{"compound": "Bi2AuF12", "space_group": "P-1", "method": "r2SCAN+rVV10", "V/N [A^3/atom]": 14.4}
{"compound": "Ca3AlAs3", "space_group": "Pnma", "method": "r²SCAN", "V/N [A^3/atom]": 24.6}
{"compound": "YBrCl2", "space_group": "P1", "method": "HSE06+D3(BJ)", "V/N [A^3/atom]": 30.7}
{"compound": "TlMgYCl6", "space_group": "P312", "method": "PET-OMat-S (machine-learned potential)", "V/N [A^3/atom]": 31.5}
{"compound": "Hf3Nb", "space_group": "Cmcm", "method": "GGA-PBEsol", "V/N [A^3/atom]": 20.5}
{"compound": "Y3HfInAlSi4", "space_group": "Pm", "method": "r²SCAN", "V/N [A^3/atom]": 20.0}
{"compound": "TaAg2In", "space_group": "P4mm", "method": "PET-OMAD-S (machine-learned potential)", "V/N [A^3/atom]": 17.7}
{"compound": "ZrAgZn2", "space_group": "Fm-3m", "method": "r2SCAN+SOC", "V/N [A^3/atom]": 16.6}
{"compound": "CaGe3Se6", "space_group": "R3", "method": "r²SCAN", "V/N [A^3/atom]": 26.4}
{"compound": "ScPt6Ag", "space_group": "P4/mmm", "system": "+1.6% isotropic strain within the (001) plane", "method": "GGA-PBEsol", "V/N [A^3/atom]": 15.6}
{"compound": "Ra2La2Cu2Ti2O11", "space_group": "P4/mmm", "method": "r2SCAN+U", "V/N [A^3/atom]": 13.3}
{"compound": "Ti2NbZnB4", "space_group": "P-6m2", "method": "r²SCAN", "V/N [A^3/atom]": 10.9}
{"compound": "SbSe2", "space_group": "C2/m", "system": "+2% biaxial strain in the (001) plane", "method": "rev-vdW-DF2", "V/N [A^3/atom]": 29.3}
{"compound": "BaSr9Ca2", "space_group": "P4/mmm", "method": "r²SCAN", "V/N [A^3/atom]": 55.6}
{"compound": "MgV6O15", "space_group": "P1", "method": "r2SCAN+U", "V/N [A^3/atom]": 11.6}
{"compound": "ZrNb4Co", "space_group": "P4/mmm", "method": "r²SCAN", "V/N [A^3/atom]": 17.4}
{"compound": "CaMoF6", "space_group": "R-3", "method": "r2SCAN+U", "V/N [A^3/atom]": 16.3}
{"compound": "VNi2Zn", "space_group": "P4/mmm", "method": "r²SCAN", "V/N [A^3/atom]": 11.6}
{"compound": "TiNi2Si2", "space_group": "I4/mmm", "system": "at a pressure of 10 GPa", "method": "r2SCAN-L", "V/N [A^3/atom]": 12.2}
{"compound": "Y3ScGa2Se6", "space_group": "Cm", "system": "-0.8% isotropic strain within the (100) plane", "method": "HISS", "V/N [A^3/atom]": 24.1}
{"compound": "Cs6OS2", "space_group": "P2_1/c", "method": "r2SCAN+rVV10", "V/N [A^3/atom]": 36.3}
{"compound": "HfZr3O", "space_group": "R-3", "method": "r²SCAN", "V/N [A^3/atom]": 18.9}
{"compound": "Si3O4", "space_group": "P2", "method": "r²SCAN", "V/N [A^3/atom]": 14.1}
{"compound": "Hf3TaO", "space_group": "Pm-3m", "system": "uniaxial strain ε = +3% along [110]", "method": "HSE06", "V/N [A^3/atom]": 17.8}
{"compound": "V6AgSe8", "space_group": "R-3", "method": "LDA", "V/N [A^3/atom]": 17.9}
{"compound": "CsNaPtH2", "space_group": "R3m", "method": "r²SCAN", "V/N [A^3/atom]": 27.8}
{"compound": "C18H8F6N2", "space_group": "P21/c", "method": "r2SCAN+rVV10", "V/N [A^3/atom]": 10.4}
{"compound": "Y2ScBN4", "space_group": "Pmmm", "method": "PET-MAD-S 1.6 (machine-learned potential)", "V/N [A^3/atom]": 12.4}
{"compound": "TiCuAl6", "space_group": "Cmmm", "method": "PET-OMAD-S (machine-learned potential)", "V/N [A^3/atom]": 15.5}
{"compound": "YPb2NbO6", "space_group": "C2/m", "method": "SevenNet-0 (machine-learned potential)", "V/N [A^3/atom]": 14.9}
{"compound": "monoclinic zinc diarsenide", "observed": "volume 23.29 Å³/atom (diffraction)", "method": "r²SCAN", "V/N [A^3/atom]": 23.3}
{"compound": "SrCa2TeSe2", "space_group": "Cm", "method": "HSE06", "V/N [A^3/atom]": 29.8}